First-principles data

Task: estimate the PBE+D3(BJ) result for a 2D form of monoclinic Sn<sub>2</sub>TiZrS<sub>8</sub> (P2) (2L).
Answer: cleavage energy E<sub>cl</sub> 0.4 J/m^2

Task: estimate the HSE06 result for cubic YKRb<sub>2</sub>F<sub>6</sub> (Fm-3m).
Answer: theoretical smallest direct band-gap energy E<sub>g</sub>,dir 8.13 eV, volumetric mass density 3.31 g/cm³ and energy above the convex hull of competing phases 31 meV per atom

Task: estimate the r²SCAN result for triclinic Pb<sub>4</sub>Rb<sub>2</sub>O<sub>7</sub> (P-1).
Answer: conduction-band effective mass 0.87 m_0

Q: What does r2SCAN+rVV10 give for triclinic sodium trifluoroberyllate (P-1)?
A: The formation energy per atom is -3.4 eV atom⁻¹.

Experimentally, AgInTe2 (I-42d) has a smallest direct gap of 1.12 eV (300 K, absorption) and a density of 6.12 g/cm³ (chalcopyrite, X-ray).
Q: What does HSEsol give for chalcopyrite silver indium telluride?
A: The theoretical smallest direct band-gap energy E<sub>g</sub>,dir is 0.96 eV, the volumetric mass density is 6.04 g/cm³ and the energy above the convex hull of competing phases is -52 meV per atom.

Task: estimate the r2SCAN0 result for cubic YLuCl<sub>6</sub> (Fm-3m).
Answer: theoretical smallest direct band-gap energy E<sub>g</sub>,dir 6.59 eV and volumetric mass density 2.80 g/cm³

Task: estimate the r²SCAN result for orthorhombic Sr<sub>4</sub>Ba<sub>3</sub>O<sub>7</sub> (Immm).
Answer: volumetric mass density 5.47 g/cm³, energy above the convex hull of competing phases 36 meV per atom and cohesive energy of the solid 5.22 eV atom⁻¹

Q: What does r2SCAN+U give for rhombohedral GaFeMn<sub>2</sub>O<sub>6</sub> (R3)?
A: The theoretical smallest direct band-gap energy E<sub>g</sub>,dir is 1.14 eV.

Task: estimate the r²SCAN result for cubic Ir<sub>2</sub>MnHf (Fm-3m).
Answer: volume per atom 16 Å³/atom

Q: What does HSE06 give for RaCd2As2 (I4/mmm)?
A: The volume per atom is 28 Å³/atom.

Task: estimate the HSE06 result for monoclinic GaScCs<sub>2</sub>S<sub>4</sub> (C2).
Answer: theoretical band-gap energy 3.9 eV

Q: What does HSE06 give for trigonal Cs<sub>3</sub>TlTe<sub>2</sub>O<sub>6</sub> (P3m1)?
A: The formation energy per atom is -1.3 eV atom⁻¹.

Q: What does r²SCAN give for orthorhombic MoTa (Cmmm) (at the lattice parameters of WMo)?
A: The average DOS within approximately ±0.2 eV of the Fermi level is 0.607 states/eV per atom, the mean Fermi speed is 7.442 10⁵ m/s, the direction-averaged Drude plasma frequency is 8.311 eV and the mean ρ<sub>0</sub> × λ over crystal directions is 6.502 10⁻¹⁶ Ω m².

Q: What does r2SCAN+D4 give for hexagonal cadmium hydroxychloride (P6<sub>3</sub>mc)?
A: The volumetric mass density is 4.61 g/cm³ and the energy above the convex hull of competing phases is -32 meV per atom.

In the lab, NiCl2 (R-3m) shows a volume of 20.31 Å³/atom (diffraction).
Q: What does r2SCAN+U give for cubic nickel chloride (Fd-3m)?
A: The volume per atom is 20 Å³/atom.

Experimentally, NaCl (Fm-3m) at ambient pressure has a band gap of 8.9 eV.
Q: What does HSE06@PBE give for halite (sodium chloride) (pressurized to 4 GPa)?
A: The theoretical minimum vertical band gap is 7.024 eV.